* KMnCrTe2 (P42/mmc, No. 131): HSE06 hybrid DFT computed min. direct gap 1.61 eV
* tellurium diiodide (TeI2) (C2/m, No. 12): HSE06 hybrid DFT computed min. direct gap 0.75 eV
* c-sodium tetraselenophosphate: HSEsol computed min. direct gap 2.04 eV, density ρ 3.64 g cm⁻³, signed distance to the hull of all other phases (positive above) -26 meV atom⁻¹
* nickel(II) hydroxide (Ni(OH)2) (P-3m1, No. 164): DFT (PBE) computed min. direct gap 1.64 eV; vs expt.: band gap = 3.5 eV (powder, UV-Vis diffuse reflectance edge)
* V2SiO4 (Pnma, No. 62): r2SCAN+U computed min. direct gap 2.28 eV
* InAsS4 (I-4): HSE06 hybrid DFT computed min. direct gap 3.36 eV
* Rb2CuP (Cmcm, No. 63): HSE06 hybrid DFT computed min. direct gap 1.90 eV
* CsAu3S2 (P-3m1, No. 164): HSE06 hybrid DFT computed min. direct gap 3.43 eV, density ρ 6.59 g cm⁻³, signed distance to the hull of all other phases (positive above) -44 meV atom⁻¹
* CsGeF3 (R3m): HSE06 hybrid DFT computed min. direct gap 4.90 eV
* cobalt(II) selenide (CoSe) (P-3m1, No. 164): r2SCAN meta-GGA computed min. direct gap 0.49 eV
* K2Zn3SiAs4 (C222, No. 21): HSE06 hybrid DFT computed min. direct gap 1.01 eV
* NaGa3O2F6 (P-3m1): r2SCAN0 computed min. direct gap 7.64 eV, density ρ 4.25 g cm⁻³, signed distance to the hull of all other phases (positive above) 49 meV atom⁻¹
* Sn2TeBr2 (R-3m): HSE06 hybrid DFT computed min. direct gap 1.60 eV
* sodium perchlorate (NaClO4) (I41/a, No. 88): r2SCAN meta-GGA computed min. direct gap 6.42 eV
* AgAuBr4 (P21/c, No. 14): HSE06 hybrid DFT computed min. direct gap 1.25 eV
* VMoF6 (R-3, No. 148): r2SCAN+U computed min. direct gap 1.72 eV
* P2NH3I4 (P1, No. 1): PBE+D3 computed min. direct gap 1.16 eV
* EuNBr (C2/m, No. 12): r2SCAN meta-GGA computed min. direct gap 0.41 eV
* CuGaGe2P4 (I-4, No. 82): HSE06 hybrid DFT computed min. direct gap 1.63 eV
* nickel(II) fluoride (NiF2) (R-3m, No. 166): HSE06 hybrid DFT computed min. direct gap 6.29 eV; vs expt.: NiF2 (P42/mnm): band gap = 9.0 eV
* RbAuS2 (P4/mbm): HSE06 hybrid DFT computed min. direct gap 2.58 eV
* Zn2Se7 (C2, No. 5): r2SCAN+rVV10 computed min. direct gap 1.08 eV
* CuZnPS4 (I-4, No. 82): HSE06 hybrid DFT computed min. direct gap 3.37 eV
* tungsten oxide tetrafluoride (WOF4) (I4, No. 79): r2SCAN meta-GGA computed min. direct gap 5.18 eV
* LuAlF6 (P21/c): HSE06 hybrid DFT computed min. direct gap 9.74 eV
* Sr2Pb3F10 (R-3m, No. 166): HSE06 hybrid DFT computed min. direct gap 6.06 eV
* RbInO2 (I-42d, No. 122): HSE06 hybrid DFT computed min. direct gap 3.16 eV
* Cs2CuP (Cmcm, No. 63): HSE06 hybrid DFT computed min. direct gap 1.85 eV, density ρ 4.46 g cm⁻³
* KZnVO4 (Cc, No. 9): r2SCAN meta-GGA computed min. direct gap 3.87 eV
* AuTeBr (P21/c, No. 14): HSE06 hybrid DFT computed min. direct gap 1.56 eV
* monoclinic Rb2KLuF6: HSE06 hybrid DFT computed min. direct gap 8.26 eV, density ρ 4.15 g cm⁻³, signed distance to the hull of all other phases (positive above) -13 meV atom⁻¹
* sodium hydrogen sulfide (NaHS) (P21/m, No. 11): HSE06 hybrid DFT computed min. direct gap 4.39 eV